At the HSEsol level, Tl2Hg4AlCl9 (P-1) shows a formation energy from the elements of -1.0 eV atom⁻¹.

At the r2SCAN level, CaAuSn2 (Cmcm) shows an ε2 at 0.5 eV excluding the intraband (Drude) term of 37, an ε2 at 0.75 eV excluding the intraband (Drude) term of 40, an ε2 at 1 eV excluding the intraband (Drude) term of 34, an ε2 at 1.25 eV excluding the intraband (Drude) term of 24, an ε2 at 1.5 eV excluding the intraband (Drude) term of 22 and an ε2 at 2 eV excluding the intraband (Drude) term of 20.

At the HSE06 level, the Si 2p3/2 core level of HfSiO4 (I41/amd) shows a binding energy with respect to the top of the valence band of 98.25 eV.

At the M08-HX level, a scandium substitutional on gallium (Sc_Ga) (site 2 of 2) in 3R-GaSe (sublattice concentration 1/14) shows a theoretical maximum bandgap in the neighbourhood of the Fermi energy of 3.700 eV and a theoretical occupied-unoccupied gap of 3.700 eV. When undoped GaSe (R3m) is measured, the band gap is 2.0 eV.

According to RPA+ on HSE06's orbitals, vacancy-mediated bismuth diffusion on the silicon sublattice in 4H-SiC (q = +1, unpaired electrons: 2) (remark: The program warned of gap_may_close and lost_moment; this method missed its lab check) has a migration energy within the (0 0 1) plane of 6.98 eV.

At the r2SCAN with spin–orbit coupling level, FrSc(SeO4)2 (P-3) shows a valence-band spin splitting of 0.00 meV, a linear spin-splitting coefficient for holes of 0.00 eV Å, a conduction-electron spin splitting of 0.00 meV and a spin-splitting coefficient αCB of 0.00 eV Å.

According to r2SCAN+rVV10, K6ZnBi5 (011) (Pmmn) (terminated by K over KBi and K) has a surface relaxation Δz of the outer K atoms (relative to the slab center, outward positive) of -0.11 angstrom.

At the r2SCAN+rVV10 with dielectric-dependent hybrid r2SCAN band edges level, Ga2AsP(112) (P-4m2) [zincblende (110)] on top of ZnGeAs2(110) (I-42d), fit 2 (remark: not checked against measurements) shows a valence band discontinuity ΔEv (positive if higher in the film) of -0.33 eV and a conduction band discontinuity ΔEc (positive if higher in the film) of 0.54 eV.

At the r2SCAN+U level, AlCrGeO6 (P42nm) shows a saturation magnetic polarisation Js of 0.14 T and a P(EF) of 100 %.

At the r2SCAN level, BaIn2Si3O10 (P21/m) shows a single-crystal elastic constant C46 of 16.8 GPa.

At the r2SCAN+rVV10 level, K2RuONBr5 (Pnma) shows a single-crystal elastic constant C44 of 7.5 GPa, a single-crystal elastic constant C55 of 7.4 GPa and a single-crystal elastic constant C66 of 6.8 GPa.

According to HSE06, RbFeTeO6 (P312) has a maximum absolute site-projected moment within Fe spheres of 2.74 μB.

According to PBEsol, SrAgZn2Si2 (P-3m1) has a frequency of the lowest Γ-point optical mode (negative values denote imaginary frequencies) of 75.79 cm⁻¹.

According to r2SCAN, CrThSe3 (Pnma) has an E_above_hull of 3 meV per atom, an atomization energy per atom of 4.92 eV atom⁻¹, a crystallographic density Dx of 7.26 g/cc and a DFT+SOC formation energy of -1.512 eV atom⁻¹.

According to r2SCAN, the (110) surface of SrTe3O8 (P42/m) (ending in half a plane of Sr over O) has a surface relaxation Δz of the outer Sr atoms (relative to the slab center, outward positive) of -0.57 angstrom.

According to r2SCAN, SrMg3SiN4 (I41/a) has a mean atomic volume of 12 Å³/atom. In experiments on it, the volume is 12.40 Å³/atom (293 K, diffraction).

At the an optimally tuned hybrid with spin-orbit coupling level, ordered Sb2Te0.5S2.5 (Pmn21) shows a theoretical energy band gap of 1.5 eV.

At the r2SCAN level, Ta3Nb2Ir (Cmmm) shows an ε2 at 0.5 eV excluding the intraband (Drude) term of 86, an ε2 at 0.75 eV excluding the intraband (Drude) term of 69, an ε2 at 1 eV excluding the intraband (Drude) term of 54, an ε2 at 1.25 eV excluding the intraband (Drude) term of 42, an ε2 at 1.5 eV excluding the intraband (Drude) term of 36 and an ε2 at 2 eV excluding the intraband (Drude) term of 27.

At the r2SCAN+rVV10 level, BiHfSe (P3m1) shows an ε2 at 0.5 eV excluding the intraband (Drude) term of 0.00, an ε2 at 0.75 eV excluding the intraband (Drude) term of 1.3, an ε2 at 1 eV excluding the intraband (Drude) term of 23, an ε2 at 1.25 eV excluding the intraband (Drude) term of 45, an ε2 at 1.5 eV excluding the intraband (Drude) term of 20 and an ε2 at 2 eV excluding the intraband (Drude) term of 13.

At the r2SCAN+rVV10 level, amorphous Al80Mg14Sr6 oxide (remark: a learned potential made the glass) shows a mass density ρm of 3.20 g/cc.

According to r2SCAN+rVV10, TaC2H6TeCl5 (Cmc21) has an avg. Bader vol. (Ta) of 11.4 Å3, an avg. Bader vol. (C) of 12.1 Å3, an avg. Bader vol. (H) of 6.4 Å3, an avg. Bader vol. (Te) of 33.0 Å3 and an avg. Bader vol. (Cl) of 30.5 Å3.

According to HSE06, NaBa2Cu3S5 (C2/m) (using the r²SCAN-relaxed structure) has a theoretical direct band gap of 2.07 eV.

According to r2SCAN, L12-ordered CuAu3 has a L* (CIELAB colour) of 82, an a* of 7, a b* value of 16 and a CIE 1976 a,b chroma of 18.

At the r2SCAN0 level, phenakite-type Li2BeF4 shows a theoretical direct band gap of 11.34 eV.

According to LDA, Sc2PbSb (R-3m) has a formation energy from the elements of -0.7 eV atom⁻¹.

At the r2SCAN level, Ac2TiN3H (Immm) shows a 6d orbital population per Ac atom (occupied states) of 1.4, a centroid of the occupied Ac 6d PDOS (E_VBM = 0) of -2.49 eV, a 5f orbital population per Ac atom (occupied states) of 0.4, a centroid of the occupied Ac 5f PDOS (E_VBM = 0) of -2.21 eV, a 3d orbital population per Ti atom (occupied states) of 2.3 and a centroid of the occupied Ti 3d PDOS (E_VBM = 0) of -2.81 eV.

According to PBEsol, pyrite-type SiN2 (+1% strain applied along the [110] axis) has an E(ε) − E(0) of 1.772 meV per atom and an axial stress under uniaxial loading (tensile positive) of 7.711 GPa.

According to r2SCAN+rVV10, LiBaTaS4 (P21/m) has an effective mass of holes in the b direction of 0.68 m0, a m* of holes at 6° from the normal to (100) of 1.8 m0 and a hole mass 6° off the c-axis of 12 m0.

According to r2SCAN and HSE06, GdY15O24 (C2) has a single-crystal elastic constant C46 of -0.1 GPa.

According to r2SCAN, a neutral vacancy on the gold sublattice (V_Au) in Ca5Au3 (I4/mcm) (8h position, fractional coordinates 0.37, 0.87, 0, under gold-rich conditions) has an energy of formation with atoms fixed at their unrelaxed positions of 2.12 eV.

According to r2SCAN+rVV10, amorphous Si72Ca17Y11 oxynitride with 20% N (remark: a learned potential made the glass) has a mean Born effective charge of calcium of 2.42 e, a mean Born effective charge of nitrogen of -2.16 e, a mean Born effective charge of oxygen of -1.85 e, a mean Born effective charge of silicon of 3.16 e and a mean Born effective charge of yttrium of 3.56 e.

At the r2SCAN level, V5WMo6 (Immm) shows a bulk resistivity times mean free path along the axis where the product is largest of 8.58 ×10⁻¹⁶ Ω m².